First-principles data

Formula, Space group, Case, Method, Remark, Result, measured
Mn2FePtNi8, Cm, "biaxially strained by +1.6% in the (100) plane, cell otherwise fixed", DFT (PBEsol), -, "density of states within about 0.4 eV of the Fermi level 0.914 states/eV per atom; spin polarisation near the Fermi level -9.84 %; largest spin moment on one atom 3.312 μB; energy relative to the unstrained cell 8.665 meV/atom; mean in-plane stress, positive in tension 7.493 GPa", -
YNi4Ge, Cmmm, -, DFT (r2SCAN), -, elastic constant (C11) 242 GPa; elastic constant (C12) 105 GPa; elastic constant (C13) 107 GPa; elastic constant (C22) 271 GPa; elastic constant (C23) 111 GPa; elastic constant (C33) 302 GPa, -
LaGe, Cmcm, -, DFT (r2SCAN), -, elastic constant (C44) 41.4 GPa; elastic constant (C55) 59.4 GPa; elastic constant (C66) 42.6 GPa, -
Sr3Ga4O9, P-1, holes, HSE06+SOC, "The holes are so heavy that they may hop rather than move in bands, which the calculation assumes", Seebeck coefficient at 900 K (doping 1e+18 per cm³) 831 μV/K; Seebeck coefficient at 900 K (doping 1e+19 per cm³) 633 μV/K; Seebeck coefficient at 900 K (doping 1e+20 per cm³) 435 μV/K; Seebeck coefficient at 900 K (doping 1e+21 per cm³) 240 μV/K, -
NaGd2OsO6, P21/c, -, DFT (r2SCAN), -, volume 12.5 Å³/atom, -
Sc5Pd4Si6, Immm, -, DFT (r2SCAN), -, permittivity at 633 nm (ε1) 9.2; permittivity at 633 nm (ε2) 20, -
L11 PtCu, R-3m, "uniaxial [11-20] strain of -1.5%, laterally clamped", DFT (r2SCAN), -, mean distance to the nearest neighbour 2.639 Å; shortest distance from Cu to its first shell of neighbours 2.639 Å; longest distance from Cu to its first shell of neighbours 2.707 Å, -
Ti6CSe2, C2/m, -, DFT (r2SCAN), -, shear modulus 73.4 GPa; Young's modulus 189 GPa; Poisson ratio 0.29; density 5.69 g/cm³; hydrostatic bulk modulus 145 GPa; universal anisotropy index 0.77, -
V4O3F9, P1, -, r2SCAN+U, -, effective density of valence states at 300 K 1.1e+21 per cm³; distance to the next valence band of its spin 0.02 eV; distance to the valence top of the other spin 0.31 eV, -
KV2O4(IO3)3, Ima2, -, "r2SCAN, corrected for spin-orbit coupling", -, formation energy -1.25 eV/atom, -
ScAs3O9, Cc, -, DFT (r2SCAN), -, elastic constant (C46) 1.1 GPa, -
RbMgScF6, Imma, -, hybrid DFT (HSE06), -, calculated least direct gap 8.45 eV; calculated band gap with spin-orbit coupling 8.30 eV, -
Sr2Ag3In4Al, P-4m2, -, DFT (r2SCAN), -, quadrupole coupling size (Al) 3.52 MHz; highest NQR line (Al) 1.06 MHz, -
Mg2NiSi, P63/mmc, -, DFT (r2SCAN), -, mean interband ε2 from 800 to 2500 nm 11, -
Co7Rh, P-6m2, -, DFT (r2SCAN), -, permittivity at 633 nm (ε1) -6.3; permittivity at 633 nm (ε2) 37, -
Sr2ScNbO6, P21/c, -, DFT (r2SCAN), -, bulk modulus 162 GPa, -
NaPb2MnCl8, P2/m, -, r2SCAN+U+rVV10, -, "electrons per atom (filled shells, Pb 6s) 1.9; band centre from the Fermi level (filled shells, Pb 6s) -6.19 eV; electrons per atom (filled shells, Pb 6p) 1.3; electrons per atom (filled shells, Mn 3d) 5.1; band centre from the Fermi level (filled shells, Mn 3d) -3.48 eV; electrons per atom (filled shells, Cl 3p) 5.5", -
Nb2Co2In, P4/mbm, -, SevenNet-0 (machine-learned potential), -, lowest optical phonon at the zone centre (negative if imaginary) 46.35 cm⁻¹, -
CaBi2ScO6, R3, -, DFT (r2SCAN), -, volume 14.5 Å³/atom, -
Zn4SiGeO8, F-43m, -, rigid-ion Morse (force field), -, lowest optical phonon at the zone centre (negative if imaginary) 143.1 cm⁻¹, -
amorphous Zr53Cu20Ni16Ta11 (at.%), -, -, DFT (r2SCAN), a learned potential made the glass, density 8.22 g/cm³, -
BaLa2ZnO5, I4/mcm, -, hybrid DFT (HSE06), -, calculated band gap 4.66 eV, "optical gap = 4.7 eV (roughly, from a Tauc plot for an indirect gap, at an unstated temperature, by diffuse reflectance, on a powder)"
VSe, P63/mmc, -, DFT (r2SCAN), -, volume 18.4 Å³/atom, volume = 16.59 Å³/atom (diffraction)
ScRhAu2, I4/mmm, -, DFT-LDA, -, volume 15.9 Å³/atom, -